First-principles data

| crystal | symmetry | measured | functional | compression modulus [GPa] |
|---|---|---|---|---|
| Ni2Si | Pnma | bulk modulus 147 GPa (orthorhombic Pbnm, x-ray diffraction) | BEEF-vdW | 185 |
| L12 Al3Ti | - | Al3Ti (I4/mmm): bulk modulus 97 GPa (ultrasonic pulse echo) | r²SCAN | 116 |
| BaAg2TiF8 | P2/m | - | r²SCAN | 41 |
| SnPb3S3Se | R3m, No. 160 | - | PET-OMAD-S (machine-learned potential) | 53 |
| CrMn3P6Te2O24 | P1, No. 1 | - | r2SCAN+U | 42 |
| Al4Ga3P3As4 | R3m, No. 160 | - | PET-OMAD-S (machine-learned potential) | 72 |
| Ti3HfAs4 | P3m1, No. 156 | - | r²SCAN | 128 |
| Al3Ca5 | I4/mcm, No. 140 | - | r²SCAN | 30 |
| MnZrO3 | R3c | - | r²SCAN | 176 |
| SrGeSe2 | C2/c | - | r2SCAN+rVV10 | 36 |
| ZnCa2O3 | P-3m1, No. 164 | - | DFT-LDA | 150 |
| RhY2SbO7 | Imma, No. 74 | - | r²SCAN | 196 |
| Ti2SiAs3 | P-4m2, No. 115 | - | r²SCAN | 127 |
| ZrSrSi2O7 | Cmcm, No. 63 | - | rigid-ion Morse (force field) | 123 |
| Ni2Mn3Y | Cmmm, No. 65 | - | r²SCAN | 97 |
| Al8Zn2Ni3 | Cmmm, No. 65 | - | r²SCAN | 110 |